(H3O)2SiF6·2H2O (P21/c) | r²SCAN+rVV10 | atomic volume: 8.4 Å³/atom
Zr3O (zirconium oxide) (R-3c) | rev-vdW-DF2 | atomic volume: 17.8 Å³/atom [lab value: volume 17.83 Å³/atom (diffraction)]
SrZrP2 (strontium zirconium phosphide) (R-3m) | r²SCAN+rVV10 | atomic volume: 22.9 Å³/atom
C5H4BrNO (Pna21) | r²SCAN+rVV10 | atomic volume: 11.6 Å³/atom
Y2Mn2Ni15 (R-3m) | r²SCAN | atomic volume: 12.6 Å³/atom
La3TiO6 (P21/c) | r²SCAN+U | atomic volume: 14.9 Å³/atom
U-Co compound U6Co (I4/mcm) | r²SCAN | atomic volume: 19.2 Å³/atom
Co6BPb2 (P-62m) | PET-OMat-S (machine-learned potential) | atomic volume: 13.6 Å³/atom
S (P41212), at 4 GPa | vdW-DF-C09 | atomic volume: 18.7 Å³/atom [lab value: S (Fddd) at ambient pressure: volume 25.52 Å³/atom (diffraction)]
Li2ZnGeS2Se2 (Fmm2) | GGA-PBEsol | atomic volume: 21.0 Å³/atom
Ti5S4 (titanium sulfide) (I4/m) | r²SCAN | atomic volume: 16.4 Å³/atom
Pd-Zn-Al compound Pd5Zn4Al (P4/mmm) | r²SCAN | atomic volume: 14.0 Å³/atom
Nb-Fe-Rh compound Nb6FeRh (Pm-3) | HSE | atomic volume: 16.3 Å³/atom
Cu-Zn-Al compound Cu7Zn2Al (Cmmm) | r²SCAN | atomic volume: 12.1 Å³/atom
ZnAsS3 (C2/m), +1.5% biaxial strain in the (001) plane | HSE06+D3 | atomic volume: 21.6 Å³/atom
W-V-Ru compound W4VRu (P4/mmm) | GGA-PBEsol | atomic volume: 14.9 Å³/atom
SrGeF (R-3m) | LDA | atomic volume: 19.7 Å³/atom
Ca6In2NF (Fm-3m) | r²SCAN | atomic volume: 24.1 Å³/atom
Ba8Sn2Ge (barium tin germanide) (C2/m) | r²SCAN | atomic volume: 45.5 Å³/atom
Ir2Ga2Si (iridium gallium silicide) (P-3m1) | r²SCAN | atomic volume: 15.2 Å³/atom
Hg4Zn3Se2Te5 (R3m), ε_biax = +0.8% in the (11-20) plane | Stillinger-Weber (force field) | atomic volume: 29.8 Å³/atom
stannite Cu2HgGeS4 (I-42m), -2% uniaxial strain along [100] | GGA-PBEsol | atomic volume: 19.4 Å³/atom [lab value: unstrained Cu2HgGeS4 (I-42m): volume 19.84 Å³/atom (diffraction)]
Mg-Hf-Cu-Zn compound MgHfCuZn (F-43m) | r²SCAN | atomic volume: 16.3 Å³/atom
monazite-type YPO4 | r²SCAN | atomic volume: 11.3 Å³/atom [lab value: YPO4 (I41/amd): volume 11.90 Å³/atom (diffraction)]